MS2 predicts that FeB-type lanthanum monosilicide has a lattice parameter a of 8.437 Å, a b-axis length of 3.974 Å and a unit-cell edge length c of 6.018 Å. When it is measured, a = 8.392, b = 3.999, c = 6.062 Å (X-ray diffraction, on the paper's own axes).
DFT (r2SCAN) gives cubic Y$_{3}$Tl [Pm$\bar{3}$m] (-0.75% biaxial strain in the (111) plane) a wavenumber of the lowest-lying optical phonon at the Brillouin zone centre (negative if imaginary) of 81.34 cm^-1.
r2SCAN + spin-orbit coupling predicts that monoclinic Cd$_{2}$Sn$_{3}$O$_{8}$ [C2/m] has a valence-band spin-splitting energy of 0.00 meV, a linear spin-splitting coefficient for holes of 0.00 eV Å, a CB spin splitting of 0.00 meV and a conduction-band spin-splitting constant α of 0.00 eV Å.
r2SCAN+rVV10 gives the KNiF$_{3}$ (100) [Pm$\bar{3}$m]/AlInP$_{2}$ (001) [P$\bar{4}$m2] [zincblende (100)] interface a work of separation of 1.10 J/m2, a smallest cross-interface atomic separation of 2.16 Å and an interfacial dipole of 0.84 eV.
DFT (r2SCAN) predicts that tetragonal Y$_{4}$ZrN$_{5}$ [I4/m] has an electrical resistivity due to phonon scattering at 300 K in the direction of highest conductivity (r²SCAN plus any spin-orbit coupling correction) of 22.27 micro-ohm cm.
hybrid DFT (HSE06) gives the Te(3d5/2) photoemission peak of cubic HfTe$_{3}$O$_{8}$ [Ia$\bar{3}$] an E$_{B}$ measured from E$_{VBM}$ of 570.61 eV.
DFT (r2SCAN) predicts that hexagonal CsGdO$_{2}$ [P6$_{3}$/mmc] has an O 2p orbital occupancy per atom of 5.0 and an occupied O 2p band centre relative to the VBM of -1.20 eV.
DFT (r2SCAN) gives monoclinic Mn$_{2}$P$_{3}$ [C2/m] a d ln μ/d ln V of the magnetic moment μ of 2.36 and a bulk modulus of 73.0 GPa.
DFT (r2SCAN) predicts that monoclinic Pt$_{3}$Ga$_{2}$Sn [P2$_{1}$/m] has an average Pt Bader charge of -0.84 e, an average Ga Bader charge of 0.80 e and an average Sn Bader charge of 0.92 e.
DFT (r2SCAN) gives rhombohedral Pd$_{2}$PtBi$_{4}$ [R$\bar{3}$m] a DOS at the Fermi level of 0.51 per eV per atom.
PBE0 gives Zr$_{\mathrm{Al}}$-V$_{\mathrm{N}}$ in wurtzite aluminium nitride [P6$_{3}$mc] (remark: Zr_Al–v_N(+4) may not be converged; at or just beyond a band edge in HSE06) a (4+/3+) level relative to the valence band maximum of 0.29 eV and a (4+/3+) level's depth below the conduction band minimum of 6.03 eV.
r2SCAN+U+rVV10 gives KNiRuCl6 [P312] a potassium electric field gradient (V$_{zz}$) of -1.56 ×10²¹ V/m², a η$_{Q}$(K) of 0.02, a modulus of the potassium nuclear quadrupole coupling e²Qq/h of 2.28 MHz, a max. NQR freq. (K) of 1.14 MHz, a nickel electric field gradient (V$_{zz}$) of 1.16 ×10²¹ V/m² and a η$_{Q}$(Ni) of 0.09.